Calculated properties

compound, space group, theory, volume [Å³ per atom], lab value
calcite-type VBO3, -, r²SCAN, 9, volume = 8.64 Å³/atom (diffraction)
tetragonal Ir2Ga3, P-4c2, r²SCAN, 16, -